HSE06 gives Y3TaO7 [Cmcm, no. 63] a theoretical band gap of 5.16 eV.
PBEsol+SOC predicts that CuSiO3 [Pmma] (+3% uniaxial strain along [010], other dimensions held) (remark: not the ground state) has a theoretical band gap of 0.30 eV. Experimentally, unstrained CuSiO3 (dehydrated dioptase, R-3) has a band gap of 3.52 eV (powder, 300 K, UV-VIS reflectance).
r2SCAN gives Sc2NiZn [Cmmm] a theoretical band gap of 0.00 eV.
HSE06 predicts that CoIn2Te4 [P3m1, no. 156] has a theoretical band gap of 0.83 eV.
GW (G0W0 from r2SCAN) gives ZnInAlTe4 [I-4, no. 82] a theoretical band gap of 2.21 eV.
GW (G0W0 from r2SCAN) gives B3O2F5 [Cc, no. 9] a theoretical band gap of 13.54 eV.
r2SCAN+rVV10 predicts that CePrH2Cl4 [P-6m2, no. 187] (remark: 4f levels left out) has a theoretical band gap of 0.95 eV.
GW (G0W0 from r2SCAN) predicts that AlSiCN [P3m1, no. 156] has a theoretical band gap of 4.92 eV.
HSE06 gives ScPt5P [P4/mmm] a theoretical band gap of 0.00 eV.
GW (G0W0 from HSE06) gives SrScF5 [P-1] a theoretical band gap of 10.91 eV.
HSE06 predicts that C22H16F6N4O8S2U [P-1] has a theoretical band gap of 3.23 eV.
r2SCAN predicts that TmRu2Si2 [I4/mmm] (remark: 4f levels left out) has a theoretical band gap of 0.00 eV.